Simulation summary

Within PBEsol, BiVF6 (R-3) (remark: doubtful: two programs disagree under PBEsol) is found to have a V/N of 15.8 Å^3/atom.

Within r²SCAN+rVV10, Ge1 La4 P1 Te2 (P2/m) (remark: metallic, and in good metals electrons carry most of the heat) is found to have a bulk-to-shear modulus ratio of 1.74, a vl of 4.32 km s⁻¹, a transverse acoustic velocity of 2.47 km s⁻¹, a Debye-averaged speed of sound of 2.74 km s⁻¹, a Debye temperature (ΘD) of 258 K and a κL,min of 0.52 W m⁻¹ K⁻¹.

Within r²SCAN, KNaTeO3·3H2O (P31c) is found to have an average electron effective mass of 1.50 m_0.

Within r²SCAN, Ta2V3Ge (P63/mmc) is found to have a shear modulus of 70 GPa and an E-modulus of 189 GPa.

Ta2NbMo3C3 (P3m1) was studied in PBEsol, where its bulk modulus equals 272 GPa.

Li10N3Cl (P-6m2) was studied in r²SCAN shifted to the HSE06 gap, where its calculated absorption onset energy minus bandgap equals 0.48 eV, its direct optical absorption onset E_onset at 10 μm⁻¹ equals 3.36 eV, its α at 589 nm (direct transitions only) equals 0.00 per μm and its photovoltaic efficiency limit of a 0.5 μm film from direct optical transitions equals 4.0 %.

Within HSE06 with spin–orbit coupling, valence-band holes in Ge1 Hg1 Se1 (C2/m) is found to have a Seebeck coefficient S at T = 900 K and doping concentration 1e+18 cm⁻³ of -37 uV/K, a Seebeck coefficient S at T = 900 K and doping concentration 1e+19 cm⁻³ of -37 uV/K, a Seebeck coefficient S at T = 900 K and doping concentration 1e+20 cm⁻³ of -32 uV/K and a Seebeck coefficient S at T = 900 K and doping concentration 1e+21 cm⁻³ of 20 uV/K.

Within r²SCAN with HSE06 band edges, a Li vacancy (VLi) in lithium scandium oxide LiScO2 (I41/amd) (growth conditions giving the lowest defect formation energy) is found to have a formation energy (charge +2, Fermi level at VBM) of 1.47 eV, a formation energy (charge 0, Fermi level at VBM) of 2.01 eV and a formation energy (charge -1, Fermi level at VBM) of 2.95 eV.

Within HSE06, the cerium iridium germanide CeIrGe3 (I4mm) is found to have an electronic density of states near the Fermi level (within about 0.2 eV) of 0.219 states/eV per atom, a DOS spin polarization near EF of -3.15 % and a maximum local spin moment of 0.988 μB. As measured, it has an ordered moment of 0.62 μB (for Ce, 1.5 K, powder neutron diffraction).

Within r²SCAN+rVV10, As1 B1 Ba3 S7 (Pnma) is found to have an electron effective mass me* along the b direction of 0.38 m_0, an effective mass of electrons along the crystallographic c axis of 1.4 m_0 and a me*[100] of 2.7 m_0.

the gadolinium iridium hydride GdIrH3 (Cmcm) was studied in r²SCAN, where its calculated electronic band gap equals 0.00 eV.

Within r²SCAN, I1 La1 N2 Th1 (P21/m) (under 2 GPa) (remark: without LO-TO splitting) is found to have a maximum zone-center phonon frequency (no LO-TO splitting) of 608 1/cm.

Interstitial O in YVO4 (I41/amd) (in the growth that favours it most) was studied in r²SCAN with HSE06 band edges, where its formation energy ΔEf with the Fermi level at the center of the bandgap equals 2.48 eV.

Within MACE-MPA-0 (machine-learned potential), Cd2Mg3SSe4 (R3m) is found to have a formation energy per atom of -1.02 eV atom⁻¹.

A H substitutional on O (HO) in melt-quenched amorphous Al2MgO4 (average over sites, Fermi level at the valence band maximum, referenced to the H2 and O2 molecules) was studied in HSE06 (remark: this method failed its lab check; a learned potential made the glass), where its formation energy in charge state +1 equals 1.78 eV, its formation energy in charge state 0 equals 6.71 eV and its formation energy in charge state -1 equals 10.89 eV.

the Sr-Mg-Al compound Sr4Mg3Al5 (P63/mmc) was studied in r²SCAN, where its average Bader volume of Sr equals 21.5 Å³, its average Bader volume of Mg equals 26.8 Å³ and its average Bader volume of Al equals 29.8 Å³.

Within r²SCAN+U, the rubidium copper chromium fluoride RbCuCrF6 (C2) is found to have a dNN(Cu–F) of 1.87 Å, a dNN(Cr–F) of 1.90 Å and a dNN(Rb–F) of 2.87 Å.

Within r²SCAN+U, Ga2V2O7 (C2/c) is found to have a gallium electric field gradient (Vzz) of -4.95 ×10²¹ V/m², a Ga quadrupolar asymmetry parameter ηQ of 0.49, a magnitude of the Ga quadrupole coupling constant of 20.5 MHz, a highest NQR transition frequency for Ga of 10.6 MHz, a vanadium electric field gradient (Vzz) of 5.88 ×10²¹ V/m² and a V quadrupolar asymmetry parameter ηQ of 0.60.

C6H7N3 (P21/c) was studied in r²SCAN+rVV10, where its VB1–VB2 splitting equals 0.00 eV.

CB electrons in As4 Cd1 In4 Se1 (R3m) was studied in r²SCAN with spin–orbit coupling (remark: The undoped crystal's own electrons and holes change the coefficient by 10 μV/K or more up to 10¹⁸ per cm³ at 600 K and up to 10¹⁸ at 900 K, and the second set's often at heavier doping and lower temperature too. Those values hang on the gap, and on giving electrons and holes the same relaxation time. r2SCAN usually makes a gap too narrow. HSE06 gives these bands a gap of 0.35 eV), where its maximum power factor per unit relaxation time (PF/τ) at 300 K equals 0.45 ×10¹⁰ W/(m K² s), its maximum power factor per unit relaxation time (PF/τ) at 600 K equals 1.7 ×10¹⁰ W/(m K² s) and its maximum power factor per unit relaxation time (PF/τ) at 900 K equals 3.4 ×10¹⁰ W/(m K² s).

Within HSE06, Be3ZnS2Se2 (R3m) (-4.5% biaxial strain in the (0001) plane, other dimensions held) is found to have a calculated electronic band gap of 1.95 eV.

Within PBEsol, ZnGeO3 (C2/m) (remark: without LO-TO splitting) is found to have a maximum zone-center phonon frequency (no LO-TO splitting) of 761 1/cm.

Within r²SCAN, Pb2 Rb2 S1 Te2 (C2/m) is found to have a formation energy per atom of -0.83 eV atom⁻¹.

Within r²SCAN, the lanthanum iron nickel silicide LaFeNiSi2 (I-4m2) is found to have a number of electrons in occupied 5d states per La atom of 2.4, a La 5d-band center vs. EF (occupied states) of -2.76 eV, a number of electrons in occupied 4f states per La atom of 0.2, a La 4f-band center vs. EF (occupied states) of -2.00 eV, a number of electrons in occupied 3d states per Fe atom of 6.8 and a Fe 3d-band center vs. EF (occupied states) of -2.25 eV.